Calculated properties

[r²SCAN shifted to the HSE06 gap] KMo2O6F (space group C2/c): refractive index at 589 nm (at 13° from a) = 2.00, refractive index at 589 nm (at 40° from c) = 2.19, refractive index at 589 nm (along b) = 2.30
[PBEsol] CoPtF6 (space group R-3), -1.6% biaxial strain in the (10-10) plane: volume = 12.2 Å³/atom [experiment: unstrained CoPtF6 (R-3): volume = 12.46 Å³/atom (diffraction)]
[r²SCAN with HSE06 band edges] MgZnO2 (space group No. 156), vacant Zn site (remark: further charges may be stable): emission width at 300 K (electron capture at charge -1) = 0.52 eV
[r2SCAN] HfBeGe (space group No. 194): bulk modulus = 145 GPa
[r²SCAN + spin-orbit coupling] Cu2GaAlS4 (space group I-4): undoped Seebeck coefficient (900 K) = -713 μV/K
[HSE06] AgNi(CO3)2 (space group C2/c), (11-1) surface, ending in O over O and Ag, from the bulk band edges: surface electron affinity = 6.18 eV
[r²SCAN + spin-orbit coupling] Pd9Pt2Au (space group No. 123): orbital moments (spins along c, Au) = 0.029 μB, orbital moments (spins along a, Au) = 0.025 μB
[PET-OMAD-S (machine-learned potential)] TaMn (space group No. 221): volume = 13.8 Å³/atom
[r2SCAN] La2Se3 (space group No. 11), Te-on-Se substitution (4-fold site), 1 in every 24 substituted: substitution energy = 0.96 eV
[SOGGA] MgNi4P2 (space group No. 166), (11-20) surface, 5.6 Å thin film (remark: doubtful: it includes the strain energy of another functional's geometry): surface energy = 1.69 J/m2
[HSE06] Na3FeSc2Ir2O9 (space group No. 187): calculated least direct gap = 1.61 eV
[r²SCAN shifted to the HSE06 gap] FrAgGeO3 (space group No. 12): refractive index at long wavelengths = 1.76, electronic permittivity = 3.10, refractive index at 589 nm = 1.80, birefringence at long wavelengths = 0.111, birefringence at 589 nm = 0.135, Abbe number = 27